Computed values

At the HSE06 hybrid DFT level, CaO12Pd3Ti4 (#204) shows a calculated smallest valence-to-conduction band separation at the same k-point of 2.14 eV and a calculated energy gap including spin-orbit interaction of 2.12 eV.
At the AMSET (on r2SCAN's bands) level, Na4O4Pb (#63) (wavelength: 213, thickness: 1200, diameter: 40, bias: 3, gap: HSE06, bands: semilocal) shows an electron mobility in the photodiode of 53.2 cm2/V·s and a hole mobility in the photodiode of 0.9 cm2/V·s.
At the r2SCAN meta-GGA level, a K interstitial defect complexed with S incorporated on the O sublattice in alpha-quartz O2Si (#154) (remark: S_O–K_i(+1) is lower with its parts further apart) shows a pairing energy (energy released on pairing) for (S_{O}–K_{i})^+1 from S_{O}^0 + K_{i}^+1 of 0.01 eV.
According to r2SCAN+U, Cr2O9P2Zn (#62) has an effective density of states in the valence band at 300 K of 5.7e+20 cm⁻³, an energy offset ΔE to the next same-spin valence band of 0.00 eV and a ΔE to VB top of opposite spin of 1.59 eV.
According to r2SCAN+SOC, GeSn (#25) has a DOS near E_F (about ±0.2 eV) of 0.049 states/eV per atom.
According to r2SCAN meta-GGA, B2BaBe2O6 (#70) (at 300 K) has a lattice thermal conductivity κ_L of 4.3 W/(m K), a lattice contribution to thermal conductivity in the isotopically pure limit of 4.3 W/(m K), a lattice thermal conductivity at a crystallite size of 100 nm of 3.6 W/(m K), a lattice thermal diffusivity of 2.0 mm²/s, an isochoric heat capacity Cv of 2.19 MJ/(m³ K) and a heat-capacity-weighted anharmonic linewidth (% of frequency) of 2.2.
According to HSE06 + SOC, electrons in antiperovskite CInY3 has a Seebeck coefficient S at T = 600 K and doping concentration 1e+18 cm⁻³ of -32 μV/K, a Seebeck coefficient S at T = 600 K and doping concentration 1e+19 cm⁻³ of -34 μV/K, a Seebeck coefficient S at T = 600 K and doping concentration 1e+20 cm⁻³ of -52 μV/K and a Seebeck coefficient S at T = 600 K and doping concentration 1e+21 cm⁻³ of -56 μV/K.
According to r2SCAN meta-GGA, a neutral vacant vanadium site in CGeV2 (#194) (V-rich) has an E_form of 2.89 eV.
According to DFT (PBEsol), CoFeRhSi (#216) has a lowest zone-centre optic mode frequency (negative when imaginary) of 150.0 1/cm.
According to r2SCAN+rVV10, I3Sc (#148) has an rms vibrational amplitude of scandium along a single axis at T = 0 K of 0.052 Å and an rms vibrational amplitude of iodine along a single axis at T = 0 K of 0.046 Å.
At the r2SCAN meta-GGA level, Al3IrSr2 (#194) shows an Al–Al nearest-neighbor distance of 2.66 Å, a shortest Ir–Al bond length of 2.68 Å and a shortest Sr–Al bond length of 3.23 Å.
According to HSEsol, BaO3Ti (#38) has a calculated largest gap near E_F of 3.693 eV and a calculated highest occupied to lowest unoccupied eigenvalue gap of 3.693 eV. In the lab, BaO3Ti (perovskite, P4mm) shows a band gap of 3.3 eV (approximate).
At the r2SCAN meta-GGA level, Al3PtY10 (#194) shows a spontaneous magnetization of 0.064 T and an electron spin polarisation at ε_F of 4 %.
According to r2SCAN meta-GGA, Mg3Al2N4 (C2/c) has a shortest Al–N bond length of 1.86 Å and a shortest Mg–N bond length of 2.14 Å.
According to r2SCAN + SOC, electrons in CdHg2SSe2 (#36) (remark: The undoped crystal's own electrons and holes change the coefficient by 10 μV/K or more up to 10¹⁸ per cm³ at 600 K and up to 10¹⁹ at 900 K, and the second set's often at heavier doping and lower temperature too. Those values hang on the gap, and on giving electrons and holes the same relaxation time. r2SCAN usually makes a gap too narrow. HSE06 gives these bands a gap of 0.54 eV) has a maximum power factor per unit relaxation time (PF/τ) at 300 K of 0.51 ×10¹⁰ W/(m K² s), a maximum power factor per unit relaxation time (PF/τ) at 600 K of 1.9 ×10¹⁰ W/(m K² s) and a maximum power factor per unit relaxation time (PF/τ) at 900 K of 3.9 ×10¹⁰ W/(m K² s).
At the r2SCAN shifted to the HSE06 gap level, BCuO2 (#122) shows a RI (long-wavelength limit) of 1.94, an optical permittivity ε_opt of 3.78, an index of refraction at 589 nm of 1.98, a double refraction at long wavelengths of 0.020, a double refraction for 589 nm light of 0.019 and a V-number of 37.
According to HSE06+D3(BJ), TaS2H (R3m) has an average electron effective mass of 0.58 m₀.
At the r2SCAN+rVV10 with HSE06 band edges level, a vacant Rb site in RbS2Y (#166) shows a (+1/0) CTL above the VBM of 0.34 eV, a (+1/0) CTL below the CBM of 2.93 eV, a (0/−1) CTL above the VBM of 0.41 eV and a (0/−1) CTL below the CBM of 2.85 eV.
At the HSE06 hybrid DFT level, a random alloy of YV0.75Cr0.25O3 (Pnma) shows a calculated bandgap of 2.48 eV.
According to r2SCAN+rVV10, BaCu2Bi2 (P4/nmm) has a plasma energy of 4.39 eV, a square root of the mean-square Fermi velocity of 7.67 ×10⁵ m/s, a ρλ of 21.2 ×10⁻¹⁶ Ω m², a minimum plasma energy ħω_p of 2.21 eV, a maximum Drude plasma frequency of 5.14 eV and a ρλ product along the best axis of 15.9 ×10⁻¹⁶ Ω m².
At the r2SCAN meta-GGA level, Al2CO (R-3m) (at 300 K) shows a median mean free path of heat-carrying phonons of 17 nm, a median velocity of the phonons responsible for heat conduction of 5.2 km s⁻¹ and a median phonon lifetime (heat-carrying modes) of 3.3 ps.
At the r2SCAN meta-GGA level, glaserite-type BaMgNa2O8P2 (#164) shows an atomic volume of 12.2 Å³ per atom. Experimentally, BaMgNa2O8P2 (P-3) has a volume of 12.17 Å³/atom (diffraction).
At the r2SCAN meta-GGA level, CuLi2O7P2 (#15) shows a net spin moment of 0.00 μB/atom.
At the r2SCAN meta-GGA level, Ca2IrRuSn4 (#38) (remark: metallic, and in good metals electrons carry most of the heat) shows a bulk-to-shear modulus ratio of 2.03, a speed of longitudinal sound waves of 4.13 km s⁻¹, a transverse acoustic velocity of 2.25 km s⁻¹, an average acoustic velocity of 2.51 km s⁻¹, a Debye temperature of 265 K and a minimum lattice contribution to the thermal conductivity of 0.61 W/(m K).